Task: estimate the r2SCAN result for GeNi₅ (space group Cmme).
Answer: bulk modulus 211 GPa

Task: estimate the r2SCAN result for GaNb₃Ru₄ (space group R3̄m).
Answer: absorption of a small sphere in water (400 to 700 nm) 6.9 μm²/μm³ and absorption of a small sphere in water (700 to 1350 nm) 3.0 μm²/μm³

Task: estimate the r2SCAN result for AlPtTa (space group F4̄3m).
Answer: electron effective mass 0.18 electron masses

Task: estimate the r2SCAN result for low-pressure BMg₃N₃.
Answer: energy above hull 16 meV/atom, cohesive energy 4.71 eV/atom and density 2.41 g/cm³
In the lab, BMg3N3 (P63/mmc) shows a density of 2.39 g/cm³ (hexagonal, Mg3BN3(I), low-pressure phase).

Q: What does r2SCAN+rVV10 give for Al₂InN₄Y (space group P2/m)?
A: The formation energy is -1.13 eV per atom.

Task: estimate the r2SCAN result for VCrInC (space group P-3m1).
Answer: formation energy -0.23 eV per atom

Task: estimate the r2SCAN+rVV10 result for a film of AlGaAs₂(112) [zincblende (110)] on MoSe₂(0001).
Answer: work of separation 0.26 J/m², shortest distance across 3.51 Å and interface dipole -0.03 eV

Task: estimate the PBEsol result for Co₃NiPt₄ (space group I4/mmm).
Answer: plasma energy (carriers by spin, majority) 5.0 eV, states at Fermi level (carriers by spin, majority) 0.21 per eV per atom, electron phonon coupling lambda (carriers by spin, majority) 0.12, transport electron phonon coupling (carriers by spin, majority) 0.12, plasma energy (carriers by spin, minority) 3.5 eV and states at Fermi level (carriers by spin, minority) 0.86 per eV per atom

Task: estimate the r2SCAN + spin-orbit coupling result for CoMn (space group Pm3̄m).
Answer: orbital moments (spins along a, Mn) 0.009 μB and orbital moments (spins along a, Co) 0.023 μB

Task: estimate the r2SCAN+rVV10 result for a film of AlF₃(0001) on Y₆WO₁₂(101̄1).
Answer: work of separation 1.99 J/m², shortest distance across 1.70 Å and interface dipole 2.84 eV

Q: What does HSE06 give for AsCl₁₁ (space group P1̄)?
A: The theoretical least direct gap is 2.54 eV and the theoretical band gap with spin-orbit coupling is 2.46 eV.

Task: estimate the r2SCAN result for Au2Cu3 (space group I4/mmm) (at 6 GPa).
Answer: lowest optical phonon at the zone centre (negative if imaginary) 85.66 cm⁻¹

Q: What does HSE06 + spin-orbit coupling give for Bi2TeSe2 (space group R3m)?
A: The undoped Seebeck coefficient (a, 300 K) is -39 μV/K and the undoped Seebeck coefficient (c, 900 K) is 147 μV/K.

Q: What does r2SCAN+rVV10 shifted to the HSE06 gap give for C8H17NO2 (space group P21)?
A: The onset of direct absorption at 1 per μm is 6.85 eV, the theoretical onset above band gap is 0.13 eV, the onset of direct absorption at 10 per μm is 7.64 eV, the direct absorption at 589 nm is 0.00 per μm and the efficiency of an ideal solar cell 0.5 μm thick by direct absorption is 0.0 %.

Task: estimate the r2SCAN result for Mg₂SnSrZn (space group I4mm).
Answer: theoretical band gap with spin-orbit coupling 0.00 eV

Task: estimate the HSE06 result for C49 Si₂Zr (uniaxial strain ε = +3% along [100]).
Answer: volume 16.7 Å³ per atom
Measurements on unstrained Si2Zr (Cmcm) find a volume of 16.71 Å³/atom (diffraction).

Q: What does r2SCAN+rVV10 give for C₂H₁₀Cl₂N₂ (space group P2₁/c)?
A: The bulk modulus is 22 GPa.

Task: estimate the r2SCAN with HSE06 band edges result for a selenium substitutional on phosphorus (Se_P) in P₁₄SnZn (space group Pnma) (8d: 0.14, 0.05, 0.12).
Answer: zero phonon line (hole capture at charge 0) 1.33 eV, relaxation energy (hole capture at charge 0) 0.55 eV, mean phonon energy (hole capture at charge 0) 19 meV, lower bound on the Huang Rhys factor (hole capture at charge 0) 29.3, classical barrier to nonradiative capture (hole capture at charge 0) 0.28 eV and emission peak if radiative (hole capture at charge 0) 0.78 eV

Q: What does r2SCAN with HSE06 band edges give for a vacant oxygen site (Va_O) in BaO₄W (space group P2₁/c) (Wyckoff position 4e (0.22, 0.73, 0.55), at the chemical potential limit most favorable to the defect) (remark: further charges may be stable)?
A: The formation energy with Fermi level at valence band top (charge +2) is -5.44 eV, the formation energy with Fermi level at valence band top (charge +1) is -1.65 eV and the formation energy with Fermi level at valence band top (charge 0) is 2.18 eV.

Q: What does r2SCAN + spin-orbit coupling give for GeLuRbSe₃ (space group P2₁/m)?
A: The valence spin splitting is 0.00 meV, the valence spin splitting coefficient α is 0.00 eV Å, the conduction spin splitting is 0.00 meV and the conduction spin splitting coefficient α is 0.00 eV Å.

Q: What does r2SCAN give for AsPt₄Sn₃Sr₂ (space group P4̄m2)?
A: The states at the Fermi level is 0.43 per eV per atom.

Task: estimate the r2SCAN result for BaTi2P2O (space group P4/mmm).
Answer: states at the Fermi level 0.22 per eV per atom

Task: estimate the r2SCAN result for N₂Sc₉Sn₃ (space group P3̄m1).
Answer: mean field temperature 340 K and Curie Weiss temperature 340 K

Q: What does optB88-vdW give for Ca6S5 (space group C2/m) (remark: doubtful)?
A: The hole mass (harmonic mean over directions) is 2.015 m_e.

Task: estimate the HSE06 result for C14H13N5O5S (space group P-1).
Answer: theoretical least direct gap 3.42 eV and theoretical band gap with spin-orbit coupling 3.37 eV

Q: What does HSE06 give for a thallium substitutional on hafnium (Tl_Hf) in amorphous O₆₆.₆₇Hf₃₃.₃₃ (site-to-site average) (remark: this method missed its lab check; a learned potential made the glass; only 3 of 6 sites gave a value)?
A: The vertical level above valence band (charge 0 to -1) is 2.61 eV and the vertical level below conduction band (charge 0 to -1) is 2.96 eV.

Task: estimate the SOGGA result for a sheet of MnS6F2 (space group C2/m) (2 layers) (remark: not the ground state).
Answer: largest spin moment on one atom 4.483 μB

Q: What does r2SCAN + spin-orbit coupling give for Ba2ZnSbP (space group P21/m) (remark: The undoped crystal's own electrons and holes change the coefficient by 10 μV/K or more up to 10¹⁸ per cm³ at 600 K and up to 10¹⁹ at 900 K, and the second set's often at heavier doping and lower temperature too. Those values hang on the gap, and on giving electrons and holes the same relaxation time. r2SCAN usually makes a gap too narrow. HSE06 gives these bands a gap of 0.92 eV)?
A: The undoped Seebeck coefficient (best conducting, 600 K) is 356 μV/K, the undoped Seebeck coefficient (best conducting, 900 K) is 228 μV/K, the undoped Seebeck coefficient (second, 600 K) is -44 μV/K, the undoped Seebeck coefficient (second, 900 K) is -28 μV/K, the undoped Seebeck coefficient (third, 600 K) is -326 μV/K and the undoped Seebeck coefficient (third, 900 K) is -285 μV/K.

Q: What does r2SCAN+SOC give for a neutral hafnium-on-scandium antisite (Hf_Sc) in HfNSc (space group P3m1) (periodic cell with 27 atoms)?
A: The density of states within about 0.4 eV of the Fermi level is 0.661 states/eV per atom.

Task: estimate the r2SCAN result for RhSSb (space group P2₁3) (300 K).
Answer: frequency below which heat is carried in 100 nm grains (50%) 85 cm-1 and frequency below which heat is carried in 100 nm grains (90%) 134 cm-1

Q: What does r2SCAN give for InPdSr (space group Pnma)?
A: The bulk modulus is 58 GPa.

Task: estimate the r2SCAN result for 6H-AlCaSi (remark: metallic, and in good metals electrons carry most of the heat).
Answer: bulk over shear modulus 1.38, longitudinal sound speed 7.05 km/s, transverse sound speed 4.28 km/s, mean sound speed 4.73 km/s, Debye temperature 500 K and minimum lattice thermal conductivity 1.1 W/(m K)